Computed values

Calculations on In2CdY (P4/mmm) with DFT (r2SCAN) yield a volume of 23.9 Å³/atom.
With DFT (r2SCAN), we obtain for InAg2Ti6 (I4/mmm) (spin-unpolarized) a volume of 17.6 Å³/atom.
Calculations on RaHI (P4/nmm) with r²SCAN+rVV10 yield a volume of 30.8 Å³/atom.
With r²SCAN+rVV10, we obtain for CoCl2 (Cm) a volume of 20.7 Å³/atom. In the lab, CoCl2 (R-3m) shows a volume of 21.09 Å³/atom (diffraction).